{"formula": "calcium tin sulfide Ca4SnS5", "sg": "I4/mmm, no. 139", "xc": "HSE06", "cell volume per atom [A^3/atom]": 23.5}
{"formula": "yttrium zirconium boride YZrB4", "sg": "P6/mmm, no. 191", "xc": "LDA", "cell volume per atom [A^3/atom]": 10.7}
{"formula": "titanium niobium tin arsenide TiNbSn2As2", "sg": "P4mm, no. 99", "case": "+3% isotropic strain within the (001) plane", "xc": "BEEF-vdW", "cell volume per atom [A^3/atom]": 21.3}
{"formula": "HfPtTe4", "sg": "P2/m", "xc": "vdW-DF2", "cell volume per atom [A^3/atom]": 33.4}
{"formula": "C4H8Cl4O2Re", "sg": "C2/c, no. 15", "xc": "r2SCAN+rVV10", "cell volume per atom [A^3/atom]": 12.6, "measured": "volume = 13.38 Å³/atom (193 K, diffraction)"}
{"formula": "SrMnSbF", "sg": "P4/nmm, no. 129", "xc": "r2SCAN", "cell volume per atom [A^3/atom]": 22.1}
{"formula": "lanthanum scandium nitride LaSc2N3", "sg": "P-3m1, no. 164", "xc": "r2SCAN", "cell volume per atom [A^3/atom]": 13.6}
{"formula": "potassium iridium phosphide KIrP", "sg": "P4/nmm, no. 129", "xc": "r2SCAN+rVV10", "cell volume per atom [A^3/atom]": 26.7}
{"formula": "intermetallic Sc2HfTl", "sg": "P4/mmm, no. 123", "xc": "PBEsol", "cell volume per atom [A^3/atom]": 22.3}
{"formula": "Hg6Zn4Se2TeS7", "sg": "Pm, no. 6", "xc": "PBEsol", "cell volume per atom [A^3/atom]": 24.3}
{"formula": "La6Sb2AsTe3", "sg": "C2/m", "xc": "r2SCAN+rVV10", "cell volume per atom [A^3/atom]": 33.4}
{"formula": "CrF3·3H2O", "sg": "R3m", "xc": "r2SCAN+U+rVV10", "cell volume per atom [A^3/atom]": 8.7}
{"formula": "GeO", "sg": "Pmn21, no. 31", "xc": "r2SCAN+rVV10", "cell volume per atom [A^3/atom]": 15.3}
{"formula": "Cd5Se2Te3", "sg": "R3m, no. 160", "xc": "r2SCAN", "cell volume per atom [A^3/atom]": 32.6}
{"formula": "bismuth manganese iron oxide Bi2MnFeO6", "sg": "P1, no. 1", "xc": "r2SCAN", "cell volume per atom [A^3/atom]": 12.4}
{"formula": "barium platinum phosphide BaPt2P4", "sg": "Immm, no. 71", "xc": "HSE06", "cell volume per atom [A^3/atom]": 19.7}
{"formula": "MgSnP2", "sg": "I-42d", "xc": "HSE06", "cell volume per atom [A^3/atom]": 24.9}
{"formula": "C6H6N4O2", "sg": "P-1, no. 2", "case": "at 2 GPa", "xc": "HSE06+D3", "cell volume per atom [A^3/atom]": 8.4, "measured": "C6H6N4O2 (P-1) at ambient pressure: volume = 9.31 Å³/atom (153 K, diffraction)"}
{"formula": "Ba4SeTe3", "sg": "Pmmm", "case": "at 3 GPa", "xc": "PET-MAD-S 1.6 (machine-learned potential)", "cell volume per atom [A^3/atom]": 38.6}
{"formula": "chromium uranium selenide CrUSe3", "sg": "Pnma, no. 62", "xc": "r2SCAN", "cell volume per atom [A^3/atom]": 22.7}
{"formula": "tin telluride SnTe", "sg": "I41md, no. 109", "xc": "BLYP", "cell volume per atom [A^3/atom]": 36.9, "measured": "SnTe (Fm-3m): volume = 31.11 Å³/atom (diffraction)"}
{"formula": "barium yttrium scandium telluride BaYSc4Te8", "sg": "P2/m, no. 10", "xc": "r2SCAN", "cell volume per atom [A^3/atom]": 33.1}
{"formula": "intermetallic RbK2Bi", "sg": "P-6m2, no. 187", "xc": "r2SCAN+rVV10", "cell volume per atom [A^3/atom]": 46.1}
{"formula": "intermetallic Pd7InBi13", "sg": "R3, no. 146", "xc": "r2SCAN", "cell volume per atom [A^3/atom]": 26.0}
{"formula": "Ag", "sg": "P-3m1", "xc": "LDA", "cell volume per atom [A^3/atom]": 17.4, "measured": "Ag (Fm-3m): volume = 16.87 Å³/atom (diffraction)"}
{"formula": "PbCd4O5", "sg": "I4/m", "xc": "r2SCAN", "cell volume per atom [A^3/atom]": 13.9}
{"formula": "AgPdAu6", "sg": "I4/mmm", "xc": "HSEsol", "cell volume per atom [A^3/atom]": 16.6}
{"formula": "intermetallic ScPtGa", "sg": "P-6m2, no. 187", "xc": "r2SCAN", "cell volume per atom [A^3/atom]": 17.3}
{"formula": "Rb3Br2Cl", "sg": "Cmcm, no. 63", "xc": "LDA", "cell volume per atom [A^3/atom]": 34.4}
{"formula": "intermetallic Au3Ag4Pd2In3", "sg": "P3m1, no. 156", "xc": "HSE06", "cell volume per atom [A^3/atom]": 18.5}
{"formula": "intermetallic La3Cu4Sn4", "sg": "I-43m, no. 217", "xc": "r2SCAN", "cell volume per atom [A^3/atom]": 23.4}
{"formula": "Ga2Al2BSb5", "sg": "R3m, no. 160", "xc": "PET-OMAD-S (machine-learned potential)", "cell volume per atom [A^3/atom]": 26.5}